crystal  space group  theory  remark  result  experimental value
In2S3(001)/MgS(100)  -  r2SCAN+rVV10  -  work of separation W_sep 0.86 J m-2; shortest distance across the interface 2.58 Å; interface dipole (ID) 0.57 eV  -
UCm3O7  Cmcm  r2SCAN+U  -  avg. Bader charge (U) 2.78 e; average Bader charge of Cm 2.13 e; avg. Bader charge (O) -1.31 e  -
orthoferrite SmFeO3  -  HSE06+D3  -  atomic volume 11 Å³ per atom  volume = 11.63 Å³/atom (diffraction)
trigonal VMo3Ga2C2  P3m1, No. 156  r²SCAN  -  elastic constant C11 314 GPa; elastic constant C12 92.3 GPa; elastic constant C13 164 GPa; elastic constant C33 314 GPa; elastic constant C44 144 GPa; elastic constant C14 -0.3 GPa  -
tetragonal ZrWO4  I4_1/amd, No. 141  r2SCAN+U  -  G 143 GPa; Young's modulus (Y) 366 GPa  -
monoclinic Rb3Tl4Cl8  C2/m, No. 12  r2SCAN+rVV10  -  electron effective mass perpendicular to that direction 13 m_e  -
orthorhombic PdAg4Au2  Cmmm, No. 65  r²SCAN  -  electric field gradient Vzz at Pd -1.07 ×10²¹ V/m²; absolute value of the nuclear quadrupole coupling constant of palladium 17.1 MHz; highest nuclear quadrupole resonance frequency of palladium 5.01 MHz  -
monoclinic Y8RhGa2  C2/m, No. 12  r²SCAN  -  ratio of absorption cross-section to particle volume for a small sphere suspended in water at wavelengths of 400 to 700 nm 19 μm²/μm³; ratio of absorption cross-section to particle volume for a small sphere suspended in water at wavelengths of 700 to 1350 nm 5.4 μm²/μm³  -
Ia-3 Tm2O3(110) on P-43m Cu3TaTe4(110)  -  r2SCAN+rVV10  -  work of separation W_sep 0.80 J m-2; shortest distance across the interface 1.92 Å; interface dipole (ID) -1.05 eV  -
monoclinic Ca3Mg2Zn2  C2/m, No. 12  r²SCAN  metallic, and in good metals electrons carry most of the heat  B/G 2.19; longitudinal wave speed cL 4.43 km s⁻¹; S-wave velocity VS 2.36 km s⁻¹; Debye sound velocity vD 2.64 km s⁻¹; Debye temperature (ΘD) 262 K; minimal lattice thermal conductivity (k_min) 0.57 W/m·K  -
ZrC/ZnO(0001)  -  r²SCAN  -  γ_int -3.49 J m-2  -
tetragonal Hf3Fe2Rh  P4/mmm, No. 123  r²SCAN  -  ratio of absorption cross-section to particle volume for a small sphere suspended in water at wavelengths of 400 to 700 nm 12 μm²/μm³; ratio of absorption cross-section to particle volume for a small sphere suspended in water at wavelengths of 700 to 1350 nm 6.2 μm²/μm³  -
orthorhombic LuAcS3  Cmcm, No. 63  r²SCAN  -  minimum lutetium–sulfur bond distance d_min 2.61 Å; minimum actinium–sulfur bond distance d_min 2.95 Å  -
orthorhombic Fe3Ni4Zn  Pmmm, No. 47  r2SCAN + SOC  -  magnetization due to electron spin 1.43 T  -
BaGeSe2  Pmc21  r2SCAN+rVV10  -  number of electrons in occupied 5p states per Ba atom 6.0; centroid of the occupied Ba 5p PDOS (E_VBM = 0) -12.31 eV; number of electrons in occupied 4s states per Ge atom 1.7; centroid of the occupied Ge 4s PDOS (E_VBM = 0) -6.99 eV; number of electrons in occupied 4p states per Ge atom 2.2; number of electrons in occupied 4p states per Se atom 4.9  -
ZnAl2Se2S2  C2  HSE  -  phonon thermal conductivity along a at 300 K from the BTE with HSE06 force constants 9.08 W/m·K; lattice thermal conductivity κb at 300 K from HSE06 BTE calculations 12.20 W/m·K; lattice thermal conductivity along the c axis at 300 K (BTE, HSE06) 9.83 W/m·K; Λ50 at 300 K (phonon BTE, HSE06) 156.8 nm; isotopically pure mean κL at 300 K (HSE06, BTE) 11.01 W/m·K; proportion of heat-carrying phonon scattering due to 4-phonon interactions at 300 K (Peierls-Boltzmann equation, HSE06 hybrid functional) 6.4 %  -